DFT results

Calculations on La2Pd4ZnGa3 (P-4m2) with r²SCAN yield a C11 of 130 GPa, a C12 of 82.0 GPa, a C13 of 99.9 GPa, a C33 of 125 GPa, a C44 of 24.8 GPa and a C66 of -0.6 GPa.
Calculations on MnNi3Ga (C2/c) with r²SCAN yield a C11 of 310 GPa, a C12 of 138 GPa, a C13 of 76.3 GPa, a C22 of 270 GPa, a C23 of 120 GPa and a C33 of 324 GPa.
With r²SCAN+rVV10 and r²SCAN, we obtain for CuAuGa2Te4 (I-4) a C11 of 78.3 GPa, a C12 of 47.2 GPa, a C13 of 47.6 GPa, a C33 of 76.9 GPa, a C44 of 32.2 GPa and a C66 of 33.4 GPa.
Calculations on RhIrPd (P-3m1) with r²SCAN yield a C11 of 492 GPa, a C12 of 191 GPa, a C13 of 152 GPa, a C33 of 455 GPa, a C44 of 90.8 GPa and a C14 of 27.3 GPa.
Calculations on SrPt(PO4)2 (C2/m) with r²SCAN yield a C11 of 114 GPa, a C12 of 41.9 GPa, a C13 of 32.9 GPa, a C22 of 226 GPa, a C23 of 88.9 GPa and a C33 of 137 GPa.
With r²SCAN, we obtain for FeIr2Zn (P4/mmm) a C11 of 340 GPa, a C12 of 209 GPa, a C13 of 197 GPa, a C33 of 338 GPa, a C44 of 143 GPa and a C66 of 149 GPa.
Calculations on MnTiVSe2S2 (Cm) with r²SCAN yield a C44 of 38.9 GPa, a C55 of 33.2 GPa, a C66 of 43.2 GPa, a C15 of -2.7 GPa, a C25 of -2.0 GPa and a C35 of -9.0 GPa.
Calculations on C7H7IO2 (P21) with r²SCAN+rVV10 yield a C11 of 10.4 GPa, a C12 of 7.9 GPa, a C13 of 7.7 GPa, a C22 of 22.3 GPa, a C23 of 10.0 GPa and a C33 of 18.8 GPa.
With r²SCAN, we obtain for ZrF4 (C2/c) a C46 of -2.8 GPa.
With r²SCAN+rVV10, we obtain for C2H8Li2N8O8 (C2/c) a C46 of -5.3 GPa.
With r²SCAN, we obtain for BeTe (F-43m) a C11 of 102 GPa, a C12 of 38.5 GPa and a C44 of 52.5 GPa. When BeTe (F-43m) is measured, the C11 is 89 GPa (film, Raman frequencies of folded acoustic phonons).
Calculations on WGeAs (C2/m) with r²SCAN yield a C44 of 143 GPa, a C55 of 116 GPa, a C66 of 105 GPa, a C15 of 6.1 GPa, a C25 of 25.2 GPa and a C35 of -19.3 GPa.
Calculations on AgGeF5 (C2/c) with r²SCAN yield a C11 of 74.8 GPa, a C12 of 20.1 GPa, a C13 of 53.5 GPa, a C22 of 37.4 GPa, a C23 of 24.9 GPa and a C33 of 79.6 GPa.
With r²SCAN, we obtain for YZrS (P4/nmm) a C11 of 132 GPa, a C12 of 91.7 GPa, a C13 of 40.3 GPa, a C33 of 186 GPa, a C44 of 51.3 GPa and a C66 of 80.3 GPa.
With r²SCAN, we obtain for Cu4ZnAl (C2/m) a C11 of 208 GPa, a C12 of 144 GPa, a C13 of 88.8 GPa, a C22 of 149 GPa, a C23 of 142 GPa and a C33 of 196 GPa.
With r²SCAN, we obtain for CaMgAu2Zn2 (P-3m1) a C11 of 146 GPa, a C12 of 74.7 GPa, a C13 of 42.0 GPa, a C33 of 70.5 GPa, a C44 of 24.1 GPa and a C14 of 0.8 GPa.
With r²SCAN, we obtain for Sc3MoMn8 (P1) a C44 of 64.4 GPa, a C55 of 59.8 GPa, a C66 of 59.9 GPa, a C14 of 8.6 GPa, a C15 of 2.6 GPa and a C16 of 1.8 GPa.
With r²SCAN, we obtain for CaMoB3 (P21/m) a C44 of 141 GPa, a C55 of 108 GPa, a C66 of 155 GPa, a C15 of -14.1 GPa, a C25 of 16.9 GPa and a C35 of 43.3 GPa.
Calculations on Cu2MgTiS4 (I-42m) with r²SCAN yield a C11 of 99.4 GPa, a C12 of 71.5 GPa, a C13 of 66.0 GPa, a C33 of 93.5 GPa, a C44 of 26.0 GPa and a C66 of 33.3 GPa.
With r²SCAN+rVV10, we obtain for Hg2CdTe2Se (Cmc21) a C44 of 10.9 GPa, a C55 of 10.6 GPa and a C66 of 11.6 GPa.
Calculations on Pd2P2O7 (C2/c) with r²SCAN yield a C44 of 67.8 GPa, a C55 of 47.0 GPa, a C66 of 46.4 GPa, a C15 of -14.5 GPa, a C25 of 21.2 GPa and a C35 of 16.5 GPa.
Calculations on Mn3N (P6322) with r²SCAN yield a C11 of 191 GPa, a C12 of 42.2 GPa, a C13 of 41.5 GPa, a C33 of 194 GPa and a C44 of 81.2 GPa.
With r²SCAN, we obtain for MgSO4 (Pnma) a C44 of 28.0 GPa, a C55 of 35.7 GPa and a C66 of 43.7 GPa.
Calculations on BaMgF4 (Cmc21) with r²SCAN yield a C11 of 142 GPa, a C12 of 34.9 GPa, a C13 of 66.9 GPa, a C22 of 81.0 GPa, a C23 of 27.1 GPa and a C33 of 102 GPa.
With r²SCAN, we obtain for LiSrP (P63/mmc) a C11 of 110 GPa, a C12 of 20.6 GPa, a C13 of 23.9 GPa, a C33 of 77.6 GPa and a C44 of 40.1 GPa.
With r²SCAN, we obtain for TiMnB3 (Cmcm) a C11 of 433 GPa, a C12 of 83.4 GPa, a C13 of 114 GPa, a C22 of 580 GPa, a C23 of 79.4 GPa and a C33 of 614 GPa.
With r²SCAN+U+rVV10, we obtain for NiOF3 (P-1) a C11 of 37.0 GPa, a C12 of 18.0 GPa, a C13 of 20.2 GPa, a C22 of 124 GPa, a C23 of 20.9 GPa and a C33 of 36.2 GPa.
With r²SCAN+rVV10, we obtain for Ba3SbP (Cmmm) a C11 of 45.9 GPa, a C12 of 23.1 GPa, a C13 of 14.1 GPa, a C22 of 56.3 GPa, a C23 of 15.1 GPa and a C33 of 56.9 GPa.
With r²SCAN, we obtain for LaMn2Ge2 (I4/mmm) a C11 of 163 GPa, a C12 of 33.7 GPa, a C13 of 48.5 GPa, a C33 of 127 GPa, a C44 of 61.2 GPa and a C66 of 54.2 GPa.
Calculations on C4H10CaN2O5 (P-1) with r²SCAN+rVV10 yield a C45 of 1.8 GPa, a C46 of 0.5 GPa and a C56 of 2.1 GPa.
Calculations on La2IrGa2 (C2/m) with r²SCAN yield a C44 of 24.3 GPa, a C55 of 27.0 GPa, a C66 of 12.1 GPa, a C15 of 1.7 GPa, a C25 of 8.8 GPa and a C35 of 3.0 GPa.
With r²SCAN, we obtain for Fe2Te3Se (Pm) a C44 of 27.4 GPa, a C55 of 35.8 GPa, a C66 of 25.0 GPa, a C15 of -0.7 GPa, a C25 of -3.0 GPa and a C35 of -5.1 GPa.